compound	space group	case	functional	remark	result	experimental value
FeNi2	I41/amd	-	DFT-r2SCAN	-	magnetic moment 1.48 μB per atom	FeNi2 (alloy, Fm-3m): saturation moment per atom = 1.444 μB (2 K, SQUID)
Bi2Li5MgSbSr	R3m	temperature: 600, bands: hse06, carriers: holes, doping: 19	strained cells' levels (r2SCAN, without spin-orbit coupling)	-	holes' deformation potential 2.6 eV	-
amorphous SiCN:H (17 at.% Si, 15 at.% C, 18 at.% N and 50 at.% H, mass density 1.943 g cm⁻³)	-	-	r2SCAN+rVV10	a learned potential made the glass; this method failed its lab check; its conductivities tend to be low	Allen-Feldman thermal conductivity (100 K) 0.366 W/(m K); Allen-Feldman thermal conductivity (150 K) 0.527 W/(m K); Allen-Feldman thermal conductivity (200 K) 0.639 W/(m K); Allen-Feldman thermal conductivity (250 K) 0.721 W/(m K); Allen-Feldman thermal conductivity (400 K) 0.865 W/(m K); Allen-Feldman thermal conductivity (500 K) 0.915 W/(m K)	-
In3S4	Fd-3m	-	DFT-PBEsol	-	logarithmic mean energy of the phonons that couple 10.7 meV; London penetration depth without defects 81 nm; coherence length without defects 33 nm; spread of the superconducting gap over the Fermi surface 24 %; product of λ and the phonons' mean square energy 356 meV²	-
InTi5	P-62m	(0001) biaxial strain, ε = -0.5%	DFT-PBEsol	-	lowest optical phonon at the zone centre (negative if imaginary) 116.5 cm⁻¹	-
TlHF2	R-3m	+1% uniaxial strain along [0001]	vdW-DF3-opt2	-	energy relative to the unstrained cell 0.070 meV/atom; uniaxial stress, positive in tension 0.139 GPa	-
Al4Cu2Fe	R-3m	R-3m ordered phase, 100% dissimilar pairs	DFT-r2SCAN	-	volume 13.5 Å³ per atom	-
Ba3HfMn2O9	P63/mmc	absolute temperature 300 K	r2SCAN+U	-	lattice thermal conductivity 6.2 W/(m K); isotopically pure lattice thermal conductivity 6.3 W/(m K); lattice thermal conductivity in 100 nm grains 3.8 W/(m K); lattice thermal diffusivity 2.5 mm²/s; isochoric heat capacity 2.49 MJ/(m³ K); heat capacity weighted anharmonic linewidth percent of frequency 1.3	-
Ca6O8Zr	Fm-3m	absolute temperature 600 K	DFT-r2SCAN	-	frequency below which heat is carried in 100 nm grains (50%) 95 cm-1; frequency below which heat is carried in 100 nm grains (90%) 253 cm-1	-
HgZn(SeCN)4	I-4	-	DFT-HSE06	-	calculated band gap 3.30 eV	-
rock-salt SrO	Fm-3m	S on O's site, in the growth that favours it most	r2SCAN with HSE06 band edges	further charges may be stable	formation energy with Fermi level in mid gap 1.64 eV	-
BaRh2In	R-3m	(11-20) surface, 6.9 Å film	DFT-r2SCAN	-	density of states within about 0.2 eV of the Fermi level 0.575 states/eV per atom	-
Ca2PdAu	P4/mmm	-	DFT-r2SCAN	-	mean Bader basin volume (Ca) 13.7 Å³; mean Bader basin volume (Pd) 30.4 Å³; mean Bader basin volume (Au) 32.4 Å³	-
Fe5Ni2	I4/mmm	-	DFT-r2SCAN	-	formation energy -0.03 eV per atom	-
IrSc4Zn3	P4/mmm	-	DFT-r2SCAN	metallic, and in good metals electrons carry most of the heat	electronic thermal conductivity by Wiedemann Franz at 300 K (PBEsol) 20 W/(m K); bulk over shear modulus 1.98; longitudinal sound speed 5.05 km/s; transverse sound speed 2.77 km/s; mean sound speed 3.09 km/s; Debye temperature 352 K; minimum lattice thermal conductivity 0.86 W/(m K)	-
Y2Ni4Ge3Si	P-4m2	-	DFT-r2SCAN	-	shear modulus 61.1 GPa; Young's modulus 160 GPa; Poisson ratio 0.31; density 7.08 g/cm³; hydrostatic bulk modulus 138 GPa; universal anisotropy index 0.42	-